DFT results

Fe3Ni3Pd2 (space group Pmmm, No. 47) was studied in r2SCAN with spin–orbit coupling, where its spin magnetisation equals 1.44 T.
Within r2SCAN with spin–orbit coupling, MnCo3 (space group Immm) is found to have a spin magnetisation of 2.31 T. Measurements on Co0.75Mn0.25 (alloy, Fm-3m) find a saturation moment per atom of 0.5 μB (magnetisation).
O4WZr (space group I4_1/amd, No. 141) was studied in r2SCAN with spin–orbit coupling, where its spin magnetisation equals 0.37 T.
Within r2SCAN with spin–orbit coupling, MnSb2Ti4 (space group I4/mcm, No. 140) is found to have a spin magnetisation of 0.08 T.
HfNi9Al2 (space group P4/mmm) was studied in r2SCAN with spin–orbit coupling, where its spin magnetisation equals 0.13 T.
Within r2SCAN with spin–orbit coupling, FeNi4Pt4 (space group I4/mmm, No. 139) is found to have a spin magnetisation of 0.80 T.
Within r2SCAN with spin–orbit coupling, CoFeV6 (space group P4/mmm, No. 123) is found to have a spin magnetisation of 0.09 T.
Within r2SCAN with spin–orbit coupling, CoPt2 (space group I4_1/amd, No. 141) is found to have a spin magnetisation of 0.79 T.